First-principles data

| crystal | symmetry | case | functional | V/N [Å^3/atom] | measured |
|---|---|---|---|---|---|
| Ca1 Cu2 Ge2 | #139 | - | r2SCAN+rVV10 | 17 | - |
| Ag1 Al3 | #139 | - | DFT-r2SCAN | 16 | - |
| Ca2 Na2 O10 Ta3 | #139 | - | DFT-r2SCAN | 13 | volume 12.73 Å³/atom (diffraction) |
| Br3 I1 Zr2 | #187 | - | r2SCAN+rVV10 | 26 | - |
| layered LiCoO2 | #166 | - | PET-MAD-S 1.6+D3(BJ) (machine-learned potential) | 8 | volume 8.06 Å³/atom (diffraction) |
| As4 Ni1 Os1 | #10 | - | DFT-r2SCAN | 17 | - |
| Cr2 F1 O3 | #1 | - | r2SCAN+U | 10 | - |
| Cd1 Mg1 Te2 | #156 | - | revTPSS | 35 | - |
| Mg1 N2 Th1 | #194 | - | DFT-r2SCAN | 14 | - |
| Cs1 Cu1 F4 | #123 | - | DFT-PBE | 17 | - |
| calcite CaCO3 | - | at 5 GPa | DFT-r2SCAN | 12 | CaCO3 (R-3c) at ambient pressure: volume 12.27 Å³/atom (diffraction) |
| B4 Mn3 | #71 | - | DFT-r2SCAN | 8 | volume 8.24 Å³/atom (diffraction) |
| Cs2Tl2BrCl5 | I4mm | - | DFT-PBEsol | 35 | - |
| B1 Cu1 Li2 N2 | #136 | - | DFT-HSE06 | 10 | - |
| Cl2 Cu1 | #15 | - | DFT-r2SCAN | 23 | Cl2 Cu1 (C2/m): volume 21.92 Å³/atom (diffraction) |
| F6 Pd1 Zn1 | #148 | - | DFT-PBEsol | 12 | volume 12.10 Å³/atom (diffraction) |
| B11 ZrAg | - | +1.2% [110] uniaxial strain | rVV10 | 21 | unstrained ZrAg (P4/nmm): volume 19.85 Å³/atom (diffraction) |
| Al2 Cu1 Ir1 | #123 | - | optB88-vdW | 14 | - |
| N2 Ta1 Zr1 | #12 | - | DFT-PBEsol | 11 | - |
| CrWCl4F2 | P4/m | - | r2SCAN+U | 21 | - |
| Al1 Cr1 F6 Tl2 | #139 | - | r2SCAN+U | 15 | - |
| B3 Mn1 | #12 | - | DFT-r2SCAN | 7 | - |
| zinc-blende AlP | F-43m | +1% biaxial strain in the (001) plane | DFT-PBEsol | 21 | - |
| rock-salt LiCl | Fm-3m | - | DFT-PBEsol | 16 | volume 17.00 Å³/atom (diffraction) |